First-principles data

Formula, Space group, Case, Method, Remark, Result, measured
HfSTe, "P3m1, trigonal", "ultrathin sheet, 3 layers thick", rev-vdW-DF2, -, cleavage energy Ecl 0.32 J/m2, -
Pd5Ti3, "P4/mmm, tetragonal", -, r2SCAN meta-GGA, -, planar-surface αs 48 %; plasmonic FOM (−Re ε/Im ε) at 633 nm 0.00; reflectivity at 633 nm 47 %; light transmittance τv of a layer of thickness 10 nm under daylight illumination 20 %; difference in reflectivity between polarization directions at a wavelength of 633 nm 11 points; middle principal plasma frequency normalised by the highest 1, -
LiBiS2, I41/amd, -, HSE06+D3, -, cell volume per atom 20.2 Å³ per atom, -
Ga-doped Si (10^20 cm⁻³) grown at 1200 °C, -, -, "HSE (25% exact exchange in Si, 33% in Ge) defect energies with mass action", "in holes, at the solubility limit", log₁₀(doping limit/cm⁻³) 20.06, -
PuBiBa2O6, "C2/m, monoclinic", -, r2SCAN meta-GGA, -, calculated density 8.09 g/cc; decomposition energy (negative if stable) -10 meV atom⁻¹; energy of cohesion 5.37 eV per atom, -
CuPbS2, "P4/mmm, tetragonal", -, PW91, -, D(E) averaged from about 0.2 eV below to about 0.2 eV above EF 0.573 states/eV per atom; Fermi-surface average of vF 4.960 10⁵ m/s, -
TlTbTe2, R-3m, -, r²SCAN+rVV10, 4f moments left out, magnetic moment 0.00 μ_B/atom, -
Sr2ZrNbO6, P21/c, -, DFT (PBEsol), -, theoretical Eg 0.00 eV, -
GaAuY, "P6_3/mmc, hexagonal", -, DFT (PBEsol), -, lowest zone-centre optic mode frequency (negative when imaginary) 33.17 cm-1, -
PrOI, "P4/nmm, tetragonal", -, DFT (PBE), -, formation enthalpy -2.63 eV per atom, -
Au2MgY, "Fm-3m, cubic", -, DFT (PBE), -, theoretical Eg 0.00 eV, -
zinc-blende GaP, "F-43m, cubic", -, PET-OMAD-S (machine-learned potential), -, polycrystalline shear modulus in the Voigt-Reuss-Hill approximation 44.90 GPa; isotropic Young's modulus in the Voigt–Reuss–Hill (VRH) scheme 113.1 GPa; elastic modulus C11 118.8 GPa; elastic modulus C12 58.07 GPa; elastic modulus C44 58.40 GPa; maximum phonon frequency at Γ (simulation cell) 355.4 cm-1, "shear modulus 56.5 GPa, Young's modulus 142 GPa, C11 140.5 GPa (zinc blende, 300 K), C12 62.53 GPa (single crystal, 300 K), C44 70.47 GPa (zincblende, single crystal, 300 K, n-type, 1-8e16 cm-3)"
Nb2InS4, "R-3m, rhombohedral", -, r²SCAN+rVV10, -, formation enthalpy -1.13 eV per atom, -
W2GeSi3, P4mm, -, DFT (PBEsol), -, "(ρλ)_ab 50.36 10⁻¹⁶ Ω m²; ρλ figure of merit for c-axis transport 37.07 10⁻¹⁶ Ω m²; Poisson's ratio (Hill) 0.173; longitudinal sound velocity vl (polycrystalline) 6.652 km s⁻¹; speed of sound (shear waves, polycrystal) 4.184 km s⁻¹; θD^el 572.4 K", -
NaSbSeS, "Cc, monoclinic", -, HSE06 hybrid DFT, -, theoretical minimum vertical gap between the valence and conduction bands 1.89 eV, -
Pt4Th3, "I-43d, cubic", -, r2SCAN meta-GGA, -, calculated density 14.82 g/cc; decomposition energy (negative if stable) 34 meV atom⁻¹; energy of cohesion 7.07 eV per atom; Fermi-level density of states 0.50 per eV per atom, -
ordered Rb0.8K1.2TlCl3, "C2/m, monoclinic", -, "r²SCAN, of the electrons alone, at long wavelengths", -, optical birefringence 0.057; refractive index 1.800, -
AlLiTe2, "Cc, monoclinic", -, r2SCAN meta-GGA, -, electronic dielectric permittivity εel (r2SCAN meta-GGA) 5.59, -
FeNiCl4, "Imma, orthorhombic", -, r²SCAN+rVV10, -, maximum atomic magnetic moment μ_max 3.53 μ_B; magnetization 0.00 T, -
TaO2I, "Cmcm, orthorhombic", -, r2SCAN meta-GGA, -, ε∞ 5.87; frequency of the lowest-lying optic mode at the zone centre 31 cm-1; highest phonon frequency at Γ with the non-analytical term correction 792 cm-1; max. principal BEC of Ta 9.80 e; maximum principal refractive index n_max 2.52, -
CoF4, "I4_1/a, tetragonal", -, r²SCAN+U, -, maximum atomic magnetic moment μ_max 2.29 μ_B; magnetization 0.56 T; magnetic energy difference ΔE = E_other − EFM (lowest-energy other order) 5 meV per magnetic atom, -
rock-salt ZrC, Fm-3m, +2.25% shear strain between [110] and [001], PET-OMAD-S (machine-learned potential), -, E(ε) − E(0) 2.203 meV atom⁻¹; shear stress τ 2.602 GPa, -
NbAlCP, "P3m1, trigonal", -, AM05, -, formation enthalpy -0.06 eV per atom, -
CaCuP, F-43m, -, HSE06 hybrid DFT, -, theoretical Eg 1.85 eV, "CaCuP (hexagonal, planar Cu-P sheets, P63/mmc): optical gap 2.5 eV (film, optical transmission and reflection)"